DFT results

Pt3DyB (No. 99) by DFT (r2SCAN) (remark: 4f levels left out) → calculated band gap with spin-orbit coupling 0.00 eV
Na2CaVO9P2 (No. 62) by r2SCAN with spin–orbit coupling → spin magnetisation 0.07 T
LaInO3 (Pm-3m) by PET-MAD-S 1.6 (machine-learned potential) → volume 14.0 Å³ per atom; vs experimental value: LaInO3 (Pnma): volume 13.97 Å³/atom (295 K, diffraction)
Zn2CuMg3 (No. 65) by DFT (r2SCAN) → plasma frequency 8.17 eV, rms Fermi velocity 12.3 ×10⁵ m/s, resistivity times mean free path 9.41 ×10⁻¹⁶ Ω m², lowest plasma frequency 7.94 eV, highest plasma frequency 8.32 eV, resistivity times mean free path along best axis 9.03 ×10⁻¹⁶ Ω m²
Pb2TiO9As2 (No. 15) by DFT (r2SCAN) → formation energy -1.83 eV per atom
IrPtCoO6 (No. 163) by hybrid DFT (HSE06) → calculated band gap 0.46 eV
ZrBa2Li2S5 (No. 12) by DD-r2SCANH → calculated widest gap near the Fermi level 2.439 eV, calculated gap between filled and empty levels 2.439 eV
Zn2MgO3 (No. 164), -0.8% biaxial strain in the (0001) plane by DFT (r2SCAN) → energy relative to the unstrained cell 1.409 meV/atom, mean in-plane stress, positive in tension -2.925 GPa
TaTiBa2O6 (No. 71) by r2SCAN+U → mean spins with what they induce (Ti) 1 μB
Na3Ce2PuTe6 (C2/m) by r2SCAN+rVV10 → volume 33.1 Å³ per atom
AlZnKF6 (No. 62) by DFT (r2SCAN) → electron mass (along a) 0.55 m_e, electron mass (along c) 0.59 m_e, electron mass (along b) 0.60 m_e
Ta4CN3 (No. 35) by WC (remark: doubtful: it includes the strain energy of another functional's geometry) → formation energy -1.28 eV per atom